Simulation summary

formula & symmetry & system & method & remark & result & measured \\
\hline
Ca$_{6}$MoO$_{8}$ & No. 139 & - & r2SCAN+U & - & centroid of the Ca-projected phonon DOS 236 1/cm; centroid of the Mo-projected phonon DOS 236 1/cm; centroid of the O-projected phonon DOS 383 1/cm & - \\
KReO$_{4}$ & No. 88 & temp. 300 K & r2SCAN & - & cubic force at classical thermal amplitudes (% of harmonic) 14 & - \\
cubic SrSnO$_{3}$ & No. 221 & (111) in-plane biaxial strain of -1.5% & PBEsol & - & strain energy 5.882 meV per atom; average in-plane stress (tensile positive) -4.620 GPa & - \\
Ti$_{2}$Ni$_{5}$Cu & No. 139 & - & r2SCAN & - & resistivity × MFP, worst axis 13.4 ×10⁻¹⁶ Ω m² & - \\
BaSn$_{2}$O$_{3}$ & No. 15 & Va$_{\mathrm{O}}$, 4e (0, 0.63, 0.25) & r2SCAN with HSE06 band edges & further charges may be stable & E$_{ZPL}$ (electron capture, initial charge +1) 1.16 eV; reorganisation energy λ for electron capture by a centre of charge +1 0.39 eV; average phonon energy ⟨ħω⟩ for electron trapping at a defect of charge +1 49 meV; lower bound on the electron–phonon coupling strength (Huang–Rhys S) for electron capture at defect charge +1 7.9; classical activation energy for non-radiative electron capture by a centre of charge +1 0.39 eV; luminescence peak if a centre of charge +1 captures an electron radiatively 0.77 eV & - \\
Y$_{4}$Nb$_{2}$Al$_{3}$C$_{3}$ & No. 15 & - & r2SCAN & - & electric field gradient V$_{zz}$ at Nb 4.51 ×10²¹ V/m²; asymmetry parameter of the electric field gradient at Nb 0.25; modulus of the niobium nuclear quadrupole coupling e²Qq/h 34.9 MHz; maximum niobium nuclear quadrupole resonance (NQR) frequency 5.79 MHz & - \\
Pd$_{2}$Au$_{2}$In & No. 12 & - & r2SCAN & - & Pd 4d projected DOS at the Fermi level (states/eV per Pd atom) 0.31; Au 5d projected DOS at the Fermi level (states/eV per Au atom) 0.10; In 5s projected DOS at the Fermi level (states/eV per In atom) 0.12; In 5p projected DOS at the Fermi level (states/eV per In atom) 0.39 & - \\
Gd$_{4}$TiO$_{4}$Te$_{4}$ & No. 12 & - & r2SCAN & - & Gd-projected spin moment magnitude from a calculation with spin-orbit coupling 6.82 Bohr magnetons; net μ$_{spin}$ (SOC) 0.11 μB per formula unit & - \\
LiCaAlN2 & P21/c & - & r2SCAN & - & electric field gradient V$_{zz}$ at Li 0.179 ×10²¹ V/m²; asymmetry parameter of the electric field gradient at Li 0.73; modulus of the lithium nuclear quadrupole coupling e²Qq/h 0.173 MHz; maximum lithium nuclear quadrupole resonance (NQR) frequency 0.094 MHz; electric field gradient V$_{zz}$ at Ca -3.09 ×10²¹ V/m²; asymmetry parameter of the electric field gradient at Ca 0.43 & - \\
Ca$_{2}$Pt$_{2}$In$_{3}$ & No. 12 & - & r2SCAN & - & elastic constant C$_{46}$ -0.1 GPa & - \\
niggliite (PtSn) & - & - & r2SCAN+rVV10, corrected for spin-orbit coupling & - & enthalpy of formation -0.58 eV atom⁻¹ & formation enthalpy = -117 kJ/mol (at 298 K, by direct calorimetry) \\
CoBPO$_{4}$(OH)$_{2}$ & No. 152 & - & HSE06 & - & largest sphere-integrated Co moment magnitude 2.66 Bohr magnetons & - \\
TaCo$_{2}$B$_{2}$ & No. 139 & - & PBEsol & - & lowest optical phonon frequency at Γ (imaginary shown as negative) 159.7 1/cm & - \\
Ba$_{3}$HoInS$_{6}$ & No. 167 & - & r2SCAN+rVV10 shifted to the HSE06 gap & - & ordinary index n$_{o}$ at 589 nm (E ⊥ c) 2.40; c-axis refractive index at 589 nm 2.51 & - \\
Cs$_{2}$LiMoCl$_{6}$ & No. 166 & - & r2SCAN+U+rVV10 & - & hole effective mass in the ab plane 7.8 mₑ; hole effective mass along the c axis 6.2 mₑ & - \\
cubic TiN(100) on top of orthorhombic YAlO$_{3}$(001) & - & - & r2SCAN+rVV10 & - & shortest interatomic distance across the interface 2.02 angstrom; interfacial dipole -0.223 eV & - \\
Zn$_{2}$GeS$_{4}$ & No. 82 & bands: hse06, direction: fastest, kelvin: 300, field: 100, length: 50, height: 0.01 & ensemble Monte Carlo (on r2SCAN's valleys corrected by HSE06, with an input set by hand) & with an input chosen by hand & Monte Carlo electron mobility along the field 150 cm2/V·s & - \\
In$_{0.25}$Ga$_{0.75}$As/InAs$_{0.375}$P$_{0.625}$ heterojunction, (001) orientation, at the in-plane lattice constant of GaAs$_{0.5625}$Sb$_{0.4375}$ & - & - & HSE06+SOC & - & band offset CBM(InAs$_{0.375}$P$_{0.625}$) − CBM(In$_{0.25}$Ga$_{0.75}$As) 0.043 eV; band offset VBM(In$_{0.25}$Ga$_{0.75}$As) − VBM(InAs$_{0.375}$P$_{0.625}$) 0.230 eV; theoretical bandgap of In$_{0.25}$Ga$_{0.75}$As 0.689 eV; theoretical bandgap of InAs$_{0.375}$P$_{0.625}$ 0.962 eV & - \\
C$_{12}$H$_{24}$HgI$_{2}$O$_{6}$ & No. 12 & - & r2SCAN+rVV10 shifted to the HSE06 gap & - & refractive index n$_{b}$ at 589 nm 1.69; index of refraction at 589 nm along a principal axis tilted 34° from a 1.69; refractive index at 589 nm at 12° to the c axis 1.89 & - \\
LaNiNb$_{2}$N$_{4}$ & No. 63 & - & r2SCAN & - & resistivity × MFP, worst axis 432 ×10⁻¹⁶ Ω m² & - \\
GeAs$_{2}$Te$_{4}$ & No. 62 & - & r2SCAN+rVV10 & - & theoretical smallest direct gap including spin–orbit coupling (SOC) 0.68 eV & - \\
BaLaMnSnO$_{6}$ & No. 8 & - & r2SCAN+U shifted to the HSE06 gap & - & theoretical onset–gap separation (E$_{onset}$ − E$_{gap}$) 0.58 eV; E$_{onset}$ (direct absorption, α = 10/μm) 2.90 eV; α at 589 nm (direct transitions only) 0.00 per μm; ideal PCE at 0.5 μm absorber thickness (direct transitions only) 6.7 % & - \\
(111) CaY$_{2}$Se$_{2}$S$_{2}$ surface & No. 10 & S-terminated, with CaY$_{2}$Se$_{2}$ beneath & r2SCAN+rVV10 & - & outward shift δz of outer S atoms with respect to mid-slab 0.35 angstrom & - \\
La2NiO4 & Cmce & - & derived from displacements and Berry phases for the dielectric response (r2SCAN+U) & - & average polar-mode frequency ⟨ω⟩ 136 1/cm & - \\
Mn$_{6}$AlGe & No. 123 & - & r2SCAN & - & d(log moment)/d(log volume) 0.97; bulk modulus under hydrostatic loading 95.7 GPa & - \\
Mn$_{6}$Pd$_{5}$Ni & No. 71 & - & r2SCAN & not the ground state & DOS within ~0.4 eV of E$_{F}$ 0.372 states/eV per atom; spin polarization near the Fermi level -25.39 %; highest spin moment of any atom 4.178 Bohr magnetons & - \\
ferroelectric LiTaO$_{3}$ & - & - & r2SCAN & signs depend on the cell's orientation & Pockels coefficient r$_{33}$ 25.1 pm/V; Pockels coefficient r$_{51}$ 10.8 pm/V; Pockels coefficient r$_{13}$ 7.39 pm/V; Pockels coefficient r$_{22}$ 2.24 pm/V & - \\
Ge(PO$_{4}$)F & No. 62 & - & r2SCAN & - & electron effective mass along b 0.37 mₑ; effective mass of electrons along the crystallographic a axis 0.57 mₑ; electron effective mass along the c axis 0.69 mₑ & - \\
substitutional Sb on the As site at the In$_{0.25}$Ga$_{0.75}$As/GaAs(001) interface & - & 1.56 × 10¹⁴ atoms per square centimeter & r2SCAN & - & relative energy (As site in bulk-like GaAs vs. main interface site) 0.00 eV; relative energy when substituting for As in the 8th GaAs atomic layer (main interface site = 0) 0.00 eV; energy on the As site in the fourth atomic layer of GaAs relative to the main interface site 0.00 eV; energy at the As site in the second atomic layer of GaAs relative to the main interface site 0.00 eV; relative energy when substituting for As in the first In$_{0.25}$Ga$_{0.75}$As atomic layer (main interface site = 0) 0.04 eV; relative energy (As site in bulk-like In$_{0.25}$Ga$_{0.75}$As vs. main interface site) 0.04 eV & - \\
α-Cu$_{3}$V$_{2}$O$_{8}$ & - & temp. 300 K & r2SCAN & - & phonon thermal conductivity along the a axis 4.7 W/mK; lattice thermal conductivity along the b axis 2.7 W/mK; lattice thermal conductivity along [001] 4.1 W/mK & - \\
(001) LaIr$_{2}$SnP surface & No. 129 & La-terminated, with Ir beneath & r2SCAN & - & workfunction 2.23 eV & - \\
K$_{2}$Hg(BrO$_{3}$)$_{2}$(NO$_{3}$)$_{2}$ & No. 58 & - & r2SCAN & - & density 3.81 g/cc & - \\